Simulation summary

Task: estimate the HSE06 hybrid DFT result for AgHgTaSe4 (I-4).
Answer: atomic volume 30 Å^3/atom

When BrNa (Fm-3m) is measured, the volume is 26.65 Å³/atom (305 K, diffraction).
Task: estimate the PBEsol+D3(BJ) result for rock-salt BrNa (Fm-3m, cubic).
Answer: atomic volume 24 Å^3/atom

Q: What does r2SCAN+rVV10 give for RbAuBr3 (I4/mmm)?
A: The net magnetization is 0.0 μ_B/atom.

Task: estimate the r2SCAN fit to orders, mean field result for Cr2LiNaS4 (Imma, orthorhombic) (transition: Curie).
Answer: mean-field Curie temperature from energy mapping 211 K

Q: What does DFT-LDA give for C2NbTa (P-6m2, hexagonal)?
A: The formation energy is -0.4 eV atom⁻¹.

Task: estimate the r2SCAN meta-GGA result for AgGa2Li (Fm-3m, cubic).
Answer: atomic volume 16 Å^3/atom

Task: estimate the PBE force theorem result for LiMn6Bi6 (P-62m) (transition: Curie).
Answer: Curie–Weiss temperature from the magnetic force theorem 600 K, magnon bandwidth from the magnetic force theorem 113 meV and coefficient D of the long-wavelength magnon dispersion ħω ≈ Dq² from the force theorem 509 meV Å²

Q: What does DFT (PBEsol) give for LaPd2 (P6/mmm, hexagonal)?
A: The atomic volume is 22 Å^3/atom.

Q: What does r2SCAN+rVV10 give for AuLaTh (Pnma, orthorhombic)?
A: The ρ is 10.76 g/cm3, the decomposition energy (negative if stable) is 94 meV/atom, the crystal binding energy relative to isolated atoms is 5.31 eV atom⁻¹ and the total density of states (TDOS) at EF is 0.84 per eV per atom.

Q: What does r2SCAN+U give for Mn2O6U (P-31m, trigonal)?
A: The ρ is 7.20 g/cm3 and the total density of states (TDOS) at EF is 0.321 per eV per atom.

Task: estimate the DFT-LDA result for Al2LiRh (Fm-3m, cubic).
Answer: density of states within about 0.2 eV of the Fermi energy 0.362 states/eV per atom and mean Fermi speed 8.156 10⁵ m/s

Q: What does DFT (PBEsol) give for AsBa2Cl (R-3m, rhombohedral)?
A: The lowest optical phonon frequency at Γ (imaginary shown as negative) is 74.02 cm^-1.

Q: What does phonons alone in r2SCAN, at 300 K give for Hf2SiAsTe2 (P-4m2)?
A: The electron mean free path at 300 K is 16.1 nm.

Task: estimate the r2SCAN meta-GGA result for As4K3SnV (P21, monoclinic).
Answer: rigidity modulus 9 GPa and Young's modulus E 23 GPa

Task: estimate the r2SCAN meta-GGA result for CsSbSn (P63mc, hexagonal).
Answer: computed band gap 0.4 eV

Task: estimate the a constant relaxation time in r2SCAN with spin-orbit coupling result for Bi2Sb2Te3 (R-3m, rhombohedral) (temperature: 300).
Answer: S (undoped, T = 300 K) 2 μV/K

Q: What does r2SCAN meta-GGA give for ClO2Tl (Cmcm, orthorhombic)?
A: The ρ is 5.81 g/cm3, the decomposition energy (negative if stable) is 409 meV/atom and the crystal binding energy relative to isolated atoms is 2.49 eV atom⁻¹.

Task: estimate the DFT (PBEsol) result for InN2Sc (R3m, rhombohedral).
Answer: lowest optical phonon frequency at Γ (imaginary shown as negative) 106.3 cm^-1, average high-frequency dielectric constant 7.104, direction-averaged lattice contribution to the thermal conductivity at 300 K 62.56 W m⁻¹ K⁻¹, κL (⊥ c, 300 K) 74.42 W m⁻¹ K⁻¹, c-axis lattice thermal conductivity at 300 K 38.82 W m⁻¹ K⁻¹ and κl,avg (300 K, no isotope scattering) 62.86 W m⁻¹ K⁻¹

Q: What does r2SCAN meta-GGA give for Ir6LiMo (P-6m2, hexagonal)?
A: The ρ is 18.63 g/cm3, the decomposition energy (negative if stable) is 74 meV/atom, the crystal binding energy relative to isolated atoms is 6.45 eV atom⁻¹ and the total density of states (TDOS) at EF is 0.60 per eV per atom.

Task: estimate the PET-OMat-S (machine-learned potential) result for Zr2Ag (I4/mmm) (-0.75% biaxial strain in the (001) plane).
Answer: elastic strain energy 0.579 meV/atom and mean in-plane stress σ∥ (positive = tensile) -0.558 GPa

Task: estimate the DFT (PBEsol) result for m-LaNbO4 (at 12 GPa).
Answer: Debye temperature (elastic) 470.6 K

Task: estimate the r2SCAN meta-GGA result for LiSc2H3O2 (R3m).
Answer: static dielectric constant 24

Task: estimate the r2SCAN+U+rVV10 result for Co2O3 (C2/m, monoclinic).
Answer: net magnetization 0.0 μ_B/atom

Q: What does DFT (PBEsol) give for Ti2NbRu3 (P4/mmm)?
A: The density of states within about 0.2 eV of the Fermi energy is 0.548 states/eV per atom, the G_Hill is 100.3 GPa, the E_VRH is 264.4 GPa, the elastic stiffness constant C11 is 402.4 GPa, the elastic stiffness constant C12 is 144.1 GPa and the elastic stiffness constant C13 is 175.8 GPa.

Q: What does PET-OMat-S (machine-learned potential) give for ZrSi2N3 (P-3m1)?
A: The lowest optical phonon frequency at Γ (imaginary shown as negative) is 81.21 cm^-1.

Q: What does r2SCAN+D4 give for MoNbSe (P4/nmm, tetragonal)?
A: The formation energy is -0.5 eV atom⁻¹.

Task: estimate the DFT (PBEsol) result for AuCu3-type Ga3Sc.
Answer: density of states within about 0.2 eV of the Fermi energy 0.411 states/eV per atom, G_Hill 44.18 GPa, E_VRH 112.9 GPa, elastic stiffness constant C11 148.2 GPa, elastic stiffness constant C12 52.62 GPa and elastic stiffness constant C44 41.92 GPa

Task: estimate the r2SCAN meta-GGA result for Pb6PdTl (P4bm, tetragonal).
Answer: ρ 10.74 g/cm3, decomposition energy (negative if stable) 53 meV/atom, crystal binding energy relative to isolated atoms 2.93 eV atom⁻¹ and total density of states (TDOS) at EF 0.57 per eV per atom

Task: estimate the r2SCAN meta-GGA result for YPt2GaGe (Cmme) (no spin).
Answer: formation energy -1.0 eV atom⁻¹

Q: What does DFT-LDA give for B2NP (Cm, monoclinic) (+1.5% uniaxial strain along [010])?
A: The atomic volume is 10 Å^3/atom.

Q: What does r2SCAN meta-GGA give for BaBr2O4 (C2/m, monoclinic)?
A: The net magnetization is 0.0 μ_B/atom.

Task: estimate the r2SCAN meta-GGA result for Ba2AuUO6 (I4/m).
Answer: ρ 8.22 g/cm3, decomposition energy (negative if stable) 143 meV/atom and crystal binding energy relative to isolated atoms 5.63 eV atom⁻¹